{"formula": "Na8Si7O18", "sg": "No. 166", "xc": "r2SCAN, harmonic", "min ω_opt(Γ) (r2SCAN, < 0 if imaginary) [cm⁻¹]": 70, "highest zone-centre mode frequency from r²SCAN, neglecting LO–TO splitting [cm⁻¹]": 1122, "r2SCAN frequency of the softest cell-doubling mode (imaginary shown as negative) [cm⁻¹]": -68, "r2SCAN imaginary soft-mode frequency (most negative value, 0 if none) [cm⁻¹]": -68, "highest phonon frequency calculated with r2SCAN [cm⁻¹]": 1181}
{"formula": "zinc blende MgO", "xc": "r2SCAN, harmonic", "min ω_opt(Γ) (r2SCAN, < 0 if imaginary) [cm⁻¹]": 509, "highest zone-centre mode frequency from r²SCAN, neglecting LO–TO splitting [cm⁻¹]": 509, "r2SCAN frequency of the softest cell-doubling mode (imaginary shown as negative) [cm⁻¹]": 159, "r2SCAN imaginary soft-mode frequency (most negative value, 0 if none) [cm⁻¹]": 0, "highest phonon frequency calculated with r2SCAN [cm⁻¹]": 714, "average phonon frequency ⟨ω⟩ calculated with r2SCAN [cm⁻¹]": 407, "measured": "MgO (rocksalt, Fm-3m): highest zone-centre phonon 396 cm⁻¹ (single crystal, 300 K, infrared spectroscopic ellipsometry)"}
{"formula": "LaCuOSe", "sg": "No. 129", "case": "element: Cu", "xc": "r2SCAN, harmonic", "min ω_opt(Γ) (r2SCAN, < 0 if imaginary) [cm⁻¹]": 42, "highest zone-centre mode frequency from r²SCAN, neglecting LO–TO splitting [cm⁻¹]": 442, "r2SCAN frequency of the softest cell-doubling mode (imaginary shown as negative) [cm⁻¹]": 20, "r2SCAN imaginary soft-mode frequency (most negative value, 0 if none) [cm⁻¹]": 0, "highest phonon frequency calculated with r2SCAN [cm⁻¹]": 541, "average phonon frequency ⟨ω⟩ calculated with r2SCAN [cm⁻¹]": 183}
{"formula": "Dy-Th-Ni compound DyThNi4", "sg": "No. 47", "xc": "r2SCAN, harmonic", "min ω_opt(Γ) (r2SCAN, < 0 if imaginary) [cm⁻¹]": 64, "highest zone-centre mode frequency from r²SCAN, neglecting LO–TO splitting [cm⁻¹]": 261, "r2SCAN frequency of the softest cell-doubling mode (imaginary shown as negative) [cm⁻¹]": 20, "r2SCAN imaginary soft-mode frequency (most negative value, 0 if none) [cm⁻¹]": 0, "highest phonon frequency calculated with r2SCAN [cm⁻¹]": 274, "average phonon frequency ⟨ω⟩ calculated with r2SCAN [cm⁻¹]": 129}
{"formula": "NiSnSb", "sg": "Pmn21", "xc": "r2SCAN, harmonic", "min ω_opt(Γ) (r2SCAN, < 0 if imaginary) [cm⁻¹]": 84, "highest zone-centre mode frequency from r²SCAN, neglecting LO–TO splitting [cm⁻¹]": 239, "r2SCAN frequency of the softest cell-doubling mode (imaginary shown as negative) [cm⁻¹]": 40, "r2SCAN imaginary soft-mode frequency (most negative value, 0 if none) [cm⁻¹]": 0, "highest phonon frequency calculated with r2SCAN [cm⁻¹]": 239, "average phonon frequency ⟨ω⟩ calculated with r2SCAN [cm⁻¹]": 141}